Computed values

At the DFT (r2SCAN) level, ZnSc6Se5 (space group C2/m) shows an atomic volume of 20.5 Å3/atom.

According to r2SCAN+rVV10, Ba3 S4 Sn1 Te1 (space group Cmcm, #63) has an atomic volume of 31.2 Å3/atom.

At the r2SCAN+rVV10 level, K2 Mg1 Se4 Zr1 (space group P2/m, #10) shows an atomic volume of 25.8 Å3/atom.

According to hybrid DFT (HSE06), Ni1 Pd3 (space group Cmmm, #65) has an atomic volume of 14.4 Å3/atom.

In experiments on AgNiO2 (R-3m), the volume is 11.45 Å³/atom (diffraction). According to r2SCAN+U, 2H-AgNiO2 (space group P63/mmc) has an atomic volume of 11.5 Å3/atom.

At the DFT-PBEsol level, H6 Mg2 Ru1 (space group Fm-3m, #225) (at 6 GPa) shows an atomic volume of 7.4 Å3/atom.

At the DFT (r2SCAN) level, Cs2Pt(IO3)6 (space group R-3) shows an atomic volume of 17.1 Å3/atom.

Experiment gives Co3 O8 P2 (P21/c) a volume of 11.17 Å³/atom (diffraction). At the MACE-MPA-0 (machine-learned potential) level, Co3 O8 P2 (space group P-1, #2) shows an atomic volume of 11.9 Å3/atom.

At the hybrid DFT (HSE06) level, Pb2CuS3 (space group Immm) shows an atomic volume of 23.1 Å3/atom.

According to r2SCAN+U, Cr3 Cu1 O16 P4 (space group Pm, #6) has an atomic volume of 10.7 Å3/atom.

According to HSE06+D3, As2Te2Se (space group R-3m) has an atomic volume of 26.6 Å3/atom.

Measurements on GeO2 (P42/mnm) find a volume of 9.20 Å³/atom (diffraction). According to DFT (r2SCAN), monoclinic germania has an atomic volume of 9.2 Å3/atom.

At the r2SCANh level, Be1 Mg13 P28 Si1 Sn13 (space group P1, #1) shows an atomic volume of 24.1 Å3/atom.

At the DFT (r2SCAN) level, LiCa6Ni5N6 (space group P2/m) shows an atomic volume of 14.8 Å3/atom.

At the DFT (r2SCAN) level, perovskite MnVO3 (space group Pnma) shows an atomic volume of 9.8 Å3/atom.

According to DFT (r2SCAN), C2 P2 Ti1 V3 (space group P3m1, #156) has an atomic volume of 11.4 Å3/atom.

According to DFT-PBEsol, ordered Mg0.25Cd0.25Zn0.5Se (space group I-4m2, #119) has an atomic volume of 19.9 Å3/atom.

At the r2SCAN+rVV10 level, SrAu2Se2 (space group I41/amd) shows an atomic volume of 26.1 Å3/atom.

At the DFT (r2SCAN) level, As3 La2 Pt1 Rh4 (space group P-4m2, #115) shows an atomic volume of 18.6 Å3/atom.

At the DFT (r2SCAN) level, Bi2(SO4)3 (space group C2/c) shows an atomic volume of 14.3 Å3/atom.

At the vdW-DF3-opt2 level, Sc2 Sn1 Te4 (space group R-3m, #166) shows an atomic volume of 30.3 Å3/atom.

According to DFT (r2SCAN), Hf3 Pt3 Zn2 (space group P6_3/mcm, #193) has an atomic volume of 17.5 Å3/atom.

At the DFT (r2SCAN) level, Ba2AuIn3 (space group Cm) (+1.5% biaxial strain in the (001) plane) shows an atomic volume of 31.7 Å3/atom.

Experimentally, unstrained Nb1 O4 Sb1 (Pna21) has a volume of 13.47 Å³/atom (diffraction). At the DFT (r2SCAN) level, Nb1 O4 Sb1 (space group Cmc2_1, #36) (+1.6% (001) biaxial strain) shows an atomic volume of 14.2 Å3/atom.

At the rev-vdW-DF2 level, ordered Hf0.5Ti0.5O2 (space group I4_1md, #109) (+3.6% uniaxial deformation along [001]) shows an atomic volume of 11.7 Å3/atom.

At the r2SCAN+rVV10 level, Bi1 Sb2 Sn1 (space group P4/mmm, #123) shows an atomic volume of 30.1 Å3/atom.

According to DFT (r2SCAN), Ni14 Sn1 Zn1 (space group P4/mmm, #123) has an atomic volume of 11.2 Å3/atom.

According to DFT-PBEsol, Al4 Ga1 N2 P3 (space group I-4m2, #119) has an atomic volume of 15.7 Å3/atom.

At the r2SCAN+rVV10 level, C38H32Cl4Si2 (space group P-1) shows an atomic volume of 10.8 Å3/atom.

At the DFT (LDA) level, InAl6Sb3As4 (space group C2/m) (at 2 GPa) shows an atomic volume of 19.9 Å3/atom.

According to r2SCAN+rVV10, Cl6 Sr1 Te1 (space group R-3, #148) has an atomic volume of 28.6 Å3/atom.

According to DFT (r2SCAN), V3Co2 (space group C2/c) has an atomic volume of 11.9 Å3/atom.